Computed values

La2Ni4SbAs3 (P-4m2) / DFT-r2SCAN / absorptive part of the interband relative permittivity at 3 eV: 10 / absorptive part of the interband relative permittivity at 5 eV: 7.6
Rb3Pu3SbSe8 (R-3m) / DFT-HSE06 / calculated Eg (one spin channel): 2.59 eV
PdAu8 (I4/mmm) / DFT-r2SCAN / nearest-neighbour spacing d(Au–Au): 2.85 Å / Pd–Au nearest-neighbor distance: 2.86 Å
wurtz-stannite AgCd2GaSe4 (Pmn21) / DFT-HSE06 / calculated band gap Eg: 1.53 eV [experiment: band gap = 1.7 eV (293 K, optical absorption edge)]
Ag3CrO4F (P-43m) / DFT-r2SCAN / highest LO frequency of the IR-active modes: 919 1/cm
Mo3Al2C (P4132) / DFT-r2SCAN / shear modulus: 91 GPa / Young's modulus E: 241 GPa
ordered Hg0.5Cd0.5Te (P3m1), point defect Te_i / r²SCAN+rVV10 with HSE06 band edges / number of singly occupied orbitals in the +2 charge state: 0.00 / number of singly occupied orbitals in the +1 charge state: 1 / number of singly occupied orbitals in the 0 charge state: 0.00
interface between Zr and AlGaSb2(110) / DFT-r2SCAN / interfacial energy: -0.53 J m⁻²
MgGeF4 (C2) / r²SCAN+rVV10 and r²SCAN / frequency of the most intense Raman mode: 61 1/cm / area percentage of the strongest Raman peak: 21 / absolute Raman scattering efficiency of the strongest line: 49 ×10⁻⁹ per cm per sr / Raman scattering efficiency dS/dΩ summed over all modes: 230 ×10⁻⁹ per cm per sr / mean ε∞: 2.41
Na2LiCaCl5 (Cmc21) / DFT-HSE06 / calculated smallest direct gap: 6.44 eV / calculated band gap with SOC: 6.43 eV
RhCu2Zn (I-4m2) / DFT-r2SCAN / absorptive part of the interband relative permittivity at 0.5 eV: 24 / absorptive part of the interband relative permittivity at 0.75 eV: 21 / absorptive part of the interband relative permittivity at 1 eV: 27 / absorptive part of the interband relative permittivity at 1.25 eV: 23 / absorptive part of the interband relative permittivity at 1.5 eV: 22 / absorptive part of the interband relative permittivity at 2 eV: 18
CsPaBr4 (C2/m) / r²SCAN+rVV10 / mean atomic volume: 37.5 Å³ per atom
Ca2ZnSSe2 (Cmc21) / MACE-MPA-0 (machine-learned potential) / mean atomic volume: 28.3 Å³ per atom
Zn2P2S6 (C2/m), point defect V_S, 8j site at (0.25, 0.33, 0.25), most favorable growth conditions for the defect / r²SCAN+rVV10 with HSE06 band edges (remark: further charges may be stable) / ΔHf (EF = E_VBM + Eg/2): 0.72 eV
Zn2MnNpO6 (R-3) / r²SCAN+U / Zn–O nearest-neighbor distance: 1.95 Å / Np–O nearest-neighbor distance: 2.09 Å / Mn–O nearest-neighbor distance: 2.14 Å
Cu2HgGeTe3S (Cm) / r²SCAN+rVV10 / calculated band gap with SOC: 0.00 eV
GdCCl (C2/m) / r²SCAN+rVV10 / number of 5d electrons per gadolinium atom in filled states: 1.7 / mean energy of the filled gadolinium 5d states measured from the Fermi level: -4.16 eV / number of 4f electrons per gadolinium atom in filled states: 7.1 / mean energy of the filled gadolinium 4f states measured from the Fermi level: -5.44 eV / number of 2p electrons per carbon atom in filled states: 3.1 / number of 3p electrons per chlorine atom in filled states: 5.4
CaVF4 (I41md) / r²SCAN+U / average on-site IFC (Ca): 172 N/m / average on-site IFC (V): 230 N/m / average on-site IFC (F): 102 N/m
Sr3Ga2P4 (C2/c), Ga on Sr's site, site 8f at 0.12 0.37 0.54 / r²SCAN with HSE06 band edges (remark: further charges may be stable) / zero-phonon line energy E_ZPL for capture of an electron by the defect with charge +1: 1.17 eV / reorganization energy for electron capture by the q = +1 defect: 0.65 eV / average phonon energy ⟨ħω⟩ for electron trapping at a defect of charge +1: 19 meV / Huang–Rhys factor S (lower bound, electron capture, q = +1): 33.7 / classical barrier for nonradiative electron capture in the +1 charge state: 0.10 eV / photoluminescence peak energy for radiative recombination of a conduction-band electron with the defect in charge state +1: 0.52 eV
Cu3VSe4 (P-43m) / DFT-r2SCAN / ε∞ (r2SCAN): 8.00
Y2ZrIr4Ga3 (P-4m2) / DFT-r2SCAN / absorptive part of the interband relative permittivity at 0.5 eV: 59 / absorptive part of the interband relative permittivity at 0.75 eV: 33 / absorptive part of the interband relative permittivity at 1 eV: 26 / absorptive part of the interband relative permittivity at 1.25 eV: 23 / absorptive part of the interband relative permittivity at 1.5 eV: 24 / absorptive part of the interband relative permittivity at 2 eV: 16
RbUS4 (C2/c) / r²SCAN+rVV10 / mean atomic volume: 29.1 Å³ per atom
CaNiF6 (R-3) / r²SCAN+U / elastic stiffness C11: 49.1 GPa / elastic stiffness C12: 4.0 GPa / elastic stiffness C13: 22.9 GPa / elastic stiffness C33: 68.6 GPa / elastic stiffness C44: 35.8 GPa / elastic stiffness C14: -15.1 GPa
Ge2SeS (Pmc21) / perturbation theory (r²SCAN) / AMSET input high-frequency relative permittivity: 11.8
Ba3BPS7 (Pnma), (001)-oriented surface, outermost layer 2 S, subsurface P / r²SCAN+rVV10 / shift of the outer S atoms toward the vacuum, relative to the slab midplane: -0.27 Å
melt-quenched amorphous Ge–Se (13 at.% Ge and 87 at.% Se) / r²SCAN+rVV10 (remark: a learned potential made the glass) / electronic dielectric constant: 6.78 / ε_static: 8.36
MoSeS (P-3m1) / HSE06 + SOC / intrinsic Seebeck coefficient at 600 K with DOS scattering: 573 uV/K / intrinsic Seebeck coefficient at 900 K with DOS scattering: 493 uV/K
Sr2Ir3ZnGa4 (P-4m2) / DFT-r2SCAN / bulk modulus B: 107 GPa
Fe3Pt (Immm) / DFT-r2SCAN / ρ: 11.7 g/cm3
BaPdScS3 (Cmcm) / DFT-r2SCAN / absorptive part of the interband relative permittivity at 3 eV: 6.8 / absorptive part of the interband relative permittivity at 5 eV: 7.4
Ni2Au3CuSn6 (P-31m) / HLE17 (remark: doubtful: the average over energy may be far from the value at the Fermi level itself, and can even change the other way) / DOS within ~0.4 eV of EF: 0.401 states/eV per atom
Na2MgZr2Se6 (C2/m) / r²SCAN+rVV10 / energy above the ground-state hull: 3 meV per atom / atomisation energy per atom: 4.47 eV atom⁻¹ / ρ: 4.48 g/cm3